DFT results

When GePbCSn (P3m1) is calculated with SCAN (remark: doubtful), the D(E) averaged from about 0.4 eV below to about 0.4 eV above EF is 0.320 states/eV per atom. When RhSi3As3 (Cm) is calculated with r²SCAN+rVV10 (remark: without LO-TO splitting), the ω_max(Γ) is 458 cm-1. When CHPO (Pmn21) is calculated with DFT (r2SCAN), the calculated density is 2.70 g/cm^3, the decomposition energy (negative if stable) is 142 meV per atom and the atomisation energy per atom is 4.73 eV per atom. When CsNaNi4As4 (P4/mmm) is calculated with r²SCAN, from the Fermi surface, the ⟨ωp⟩ is 4.25 eV. When LuNa3F6 (Cm) is calculated with r²SCAN, of the electrons alone, at long wavelengths, the birefringence Δn is 0.022 and the RI is 1.422. When Ba2LiNaSb2 (Pmn21) is calculated with DFT (r2SCAN), the calculated density is 4.59 g/cm^3, the decomposition energy (negative if stable) is 20 meV per atom and the atomisation energy per atom is 3.06 eV per atom. When L10 AuPd is calculated with PET-OMAD-S (machine-learned potential), the vt (polycrystal) is 1.507 km/s and the Debye temperature from elastic constants is 203.0 K. When NaCaSb (P-62m) is calculated with DFT (r2SCAN), the optical permittivity ε_opt is 8.38. When Sn4Ir4Sr3 (I-43m) is calculated with DFT-PBE, the formation energy from the elements is -0.49 eV per atom. We ran r²SCAN+U on NiNa4SbO6 (C2) and found that its average volume per atom is 11.1 Å³/atom. When CrB-type calcium monosilicide is calculated with DFT-PBEsol, the electron-phonon interaction constant lambda is 0.258 and the electron MFP at 300 K is 8.558 nm. We ran PET-OMAD-S (machine-learned potential) on hexagonal magnesium diboride and found that its elastic stiffness coefficient c44 is 67.89 GPa, its Poisson's ratio (Voigt–Reuss–Hill average) is 0.185, its longitudinal wave velocity of the polycrystalline aggregate is 10.84 km/s, its vt (polycrystal) is 6.740 km/s and its Debye temperature from elastic constants is 1045 K. In experiments on it, the Poisson's ratio is 0.181 (ceramic, resonant ultrasound spectroscopy) and the Debye temperature is 1050 K (calorimetric, specific heat).